{"compound": "B2 ZrPd", "space_group": "Pm-3m", "observed": "ZrPd (Cm): formation enthalpy -122.6 kJ/mol (high-temperature mixing calorimetry at 1400 K)", "method": "r2SCAN", "ΔEf [eV/atom]": -0.6}
{"compound": "Ge6 Mo2 W1", "space_group": "Fmmm", "method": "PBEsol", "ΔEf [eV/atom]": -0.2}
{"compound": "Al3 Lu1 O6", "space_group": "P63/m", "method": "r2SCAN", "ΔEf [eV/atom]": -3.4}
{"compound": "Cr3Si-type Mo3Al", "method": "vdW-DF-cx", "ΔEf [eV/atom]": -0.2}
{"compound": "BaAgGaSn2", "space_group": "I-4m2", "method": "r2SCAN", "ΔEf [eV/atom]": -0.4}
{"compound": "As1 Cl5 Tl2", "space_group": "I4mm", "method": "r2SCAN+rVV10", "ΔEf [eV/atom]": -1.0}
{"compound": "Co4 Hf1 In4 Ni4 Zr3", "space_group": "P-43m", "method": "LDA", "remark": "doubtful: it includes the strain energy of another functional's geometry", "ΔEf [eV/atom]": -0.4}
{"compound": "Ba1 O4 Ru1 Sr1", "space_group": "I4mm", "method": "r2SCAN", "ΔEf [eV/atom]": -2.3}
{"compound": "Ba2MgS3", "space_group": "Pnma", "method": "r2SCAN+rVV10", "ΔEf [eV/atom]": -2.2}
{"compound": "Ac1 F6 Fr2 Na1", "space_group": "Fm-3m", "method": "r2SCAN", "ΔEf [eV/atom]": -3.5}
{"compound": "O3 Te1", "space_group": "Pnna", "observed": "O3 Te1 (R-3c): formation enthalpy -348 kJ/mol (298 K)", "method": "r2SCAN", "ΔEf [eV/atom]": -0.9}
{"compound": "Ba1 Cu2 P2 Sn1", "space_group": "P-3m1", "method": "rSCAN", "remark": "doubtful: it includes the strain energy of another functional's geometry", "ΔEf [eV/atom]": -0.4}